| Crystal | Space group | System | Method | Volume [Å³/atom] | expt. |
|---|---|---|---|---|---|
| monoclinic Y$_3$BiSe$_2$S$_4$ | P2$_1$/m, no. 11 | - | r2SCAN+D4 | 28.3 | - |
| delafossite-type CuTaN$_2$ | - | - | DFT-r2SCAN | 12.4 | volume = 12.38 Å³/atom (293 K, diffraction) |
| MoCl2 | P-1 | - | r2SCAN+U+rVV10 | 25.1 | MoCl2 (Cmce): volume = 24.79 Å³/atom (diffraction) |
| orthorhombic LiVMoO$_4$ | Imma, no. 74 | - | DFT-r2SCAN | 10.5 | - |
| tetragonal AcPd$_2$ | I4$_1$/amd, no. 141 | - | DFT-r2SCAN | 24.5 | - |
| trigonal Pt$_2$Ga$_3$ | P$\bar{3}$m1, no. 164 | -0.75% biaxial strain in the (0001) plane | DFT-r2SCAN | 16.3 | unstrained Pt2Ga3 (P-3m1): volume = 15.95 Å³/atom (diffraction) |
| hexagonal LiIO$_3$ | P6$_3$, no. 173 | - | DFT-r2SCAN | 13.4 | volume = 13.44 Å³/atom (diffraction) |
| cubic ordered Ba$_{0.75}$Sr$_{0.25}$Te | Pm$\bar{3}$m, no. 221 | - | DFT-PBEsol | 40.6 | - |
| Sc2GeF8 | Cc | - | r2SCAN+rVV10 | 15.8 | - |
| rhombohedral YGaO$_3$ | R32, no. 155 | - | DFT (LDA) | 11.7 | - |
| cubic AlSb | F$\bar{4}$3m, no. 216 | at 8 GPa | DFT-PBE | 26.6 | AlSb (F-43m) at ambient pressure: volume = 28.86 Å³/atom (diffraction) |
| NaLiSiO3 | Cc | - | DFT-r2SCAN | 11.1 | - |
| hexagonal CaHf$_2$N$_3$ | P6$_3$/mmc, no. 194 | - | DFT-PBEsol | 12.2 | - |
| trigonal Au$_3$InBi$_2$ | P3m1, no. 156 | - | DFT-r2SCAN | 25.1 | - |
| trigonal AlSbTe | P31m, no. 157 | - | r2SCANh | 37.6 | - |
| CsV3Pb4Bi | P6/mmm | - | DFT-r2SCAN | 29.8 | - |